DFT results

Mo3FeRh6 (space group P21/m) by r2SCAN → volume 14.0 Å³/atom
Fr3OsO4 (space group I4/mmm) by r2SCAN → volume 24.7 Å³/atom
SrCaAg$_{2}$ (space group #225) by PET-MAD-S 1.6 (machine-learned potential) → volume 27.2 Å³/atom
CaPd(PO$_{4}$)$_{2}$ (space group #147) by r2SCAN → volume 11.4 Å³/atom
Mn$_{2}$Au$_{8}$In (space group #12) by r2SCAN → volume 17.5 Å³/atom
sulfur (S) (space group #139), P = 1 GPa by LDA → volume 19.7 Å³/atom; vs experimental value: S (Fddd) at ambient pressure: volume 25.78 Å³/atom (diffraction)
PbTa2O6 (space group Pnma) by PBEsol → volume 13.3 Å³/atom
Ti2V3Cu (space group R-3m) by HSEsol → volume 13.8 Å³/atom